{"formula": "ScAlAu2 (Fm-3m, 16 atoms per cell)", "source": "experimental", "cell volume V [Å³]": 278.5}
{"formula": "La2Se3O9 (Pnma, 56 atoms per cell, 300 K, diffraction)", "source": "experimental", "cell volume V [Å³]": 847.1}
{"formula": "Ni3Al (L1_2 (γ'), Pm-3m, Z = 1, 298 K, stoichiometric)", "source": "experimental", "cell volume V [Å³]": 45.5}
{"formula": "Ga6Pr (Ga6Pu type, P4/nbm, 14 atoms per cell)", "source": "experimental", "cell volume V [Å³]": 276.4}
{"formula": "TbPo (NaCl type, Fm-3m, Z = 4, 298 K)", "source": "experimental", "cell volume V [Å³]": 244.6}
{"formula": "Sc2W3O12 (Pbcn, Z = 4, 200 K, diffraction)", "source": "experimental", "cell volume V [Å³]": 1236}
{"formula": "TiNiGe (Pnma, Z = 4, powder, experimental cell quoted from ICSD 53862)", "source": "experimental", "cell volume V [Å³]": 167.2}
{"formula": "HoFeO3 (orthorhombic perovskite, Pnma, Z = 4, 300 K, Pnma setting, powder X-ray diffraction)", "source": "experimental", "cell volume V [Å³]": 224.3}
{"formula": "HgCr2S4 (spinel, Fd-3m, Z = 8, 298 K)", "source": "experimental", "cell volume V [Å³]": 1084}
{"formula": "Cd4P2I3 (Pbca, 72 atoms per cell, diffraction)", "source": "experimental", "cell volume V [Å³]": 2076}
{"formula": "HgBa2Ca3Cu4O10 (Hg-1234, P4/mmm, 20 atoms per cell, nominal formula, Hg site 79% occupied, extra oxygen site 60% occupied)", "source": "experimental", "cell volume V [Å³]": 280.7}
{"formula": "Cs2AgYbCl6 (elpasolite (cubic K2NaAlF6 type), Fm-3m, 40 atoms per cell, powder X-ray diffraction)", "source": "experimental", "cell volume V [Å³]": 1206}
{"formula": "Si (Fd-3m, 8 atoms per cell, crystalline)", "source": "experimental", "cell volume V [Å³]": 160.2}
{"formula": "GaN (hexagonal, P63mc, 4 atoms per cell, 300 K)", "source": "experimental", "cell volume V [Å³]": 45.28}
{"formula": "MgHg (CsCl type, Pm-3m, Z = 1)", "source": "experimental", "cell volume V [Å³]": 41.03}
{"formula": "Nd2Ni5B4 (C2/m, 22 atoms per cell, diffraction)", "source": "experimental", "cell volume V [Å³]": 274}